ZrBe₂N₂ [P3̄m1, trigonal]
functional: r²SCAN+rVV10
spectral bandwidth of optical hyperbolicity: 1.77 eV
CIELAB chroma C*ab: 7
CIELAB lightness: 82
a* (+ red, − green): -3
b* component in CIE L*a*b* color space: 7
total solar absorptance of a smooth, flat surface: 43 %

HfNbB4 [P6/mmm]
functional: DFT (r2SCAN)
crystal density: 9.13 g cm⁻³
ΔE vs. competing phases: -2 meV per atom
cohesive energy: 7.17 eV per atom
DOS at the Fermi level: 0.22 per eV per atom

Al₃Pt₁₇Tm₄ [P4/mmm, tetragonal], element: Al
functional: r²SCAN, with a core hole
mean EB(Al 2p3/2) with the core hole included: 73.26 eV
largest Al 2p3/2 core-level shift between any two sites: 0.33 eV

RbYZnTe3 [R3m]
functional: r²SCAN+rVV10
formation energy from the elements: -1.2 eV per atom

KLuS2 [R-3m], (11-20) surface, 4.0 Å film
functional: HSE06@PBE
calculated bandgap energy: 4.0 eV
lab value: KLuS2 (R-3m): optical gap 4.03 eV (at room temperature, by photoluminescence excitation, on Eu-doped single-crystalline platelets)

SrBi2O4 [C2/m]
functional: r²SCAN+rVV10
net magnetization: 0.0 μB/atom

Ga₂ZnIr [Fm3̄m, cubic]
functional: DFT (r2SCAN)
calculated bandgap energy: 0.0 eV

Li₇SbS₆ [R3, rhombohedral]
functional: DFT (r2SCAN)
crystal density: 2.27 g cm⁻³
ΔE vs. competing phases: 68 meV per atom
cohesive energy: 3.38 eV per atom

NbTaC [P3m1, trigonal]
functional: DFT (PBEsol)
wavenumber of the lowest-lying optical phonon at the Brillouin zone centre (negative if imaginary): 148.9 1/cm
phonon resistivity ρph perpendicular to c at T = 300 K: 22.58 μΩ-cm
c-axis electron-phonon resistivity at 300 K: 18.71 μΩ-cm
e-ph coupling constant: 0.176
electron MFP at 300 K: 14.81 nm

β-V₂O₅
functional: DFT (r2SCAN)
cell volume per atom: 12 Å^3/atom
lab value: V2O5 (Pmmn): volume 12.65 Å³/atom (diffraction)

TaVC2 [R3m]
functional: DFT (PBEsol)
wavenumber of the lowest-lying optical phonon at the Brillouin zone centre (negative if imaginary): 118.3 1/cm
phonon resistivity ρph perpendicular to c at T = 300 K: 28.05 μΩ-cm
c-axis electron-phonon resistivity at 300 K: 40.34 μΩ-cm
e-ph coupling constant: 0.555
electron MFP at 300 K: 4.054 nm

TlLuPI [R3m, rhombohedral], ultrathin sheet, layer count 1
functional: rev-vdW-DF2
cleavage energy: 0.2 J m⁻²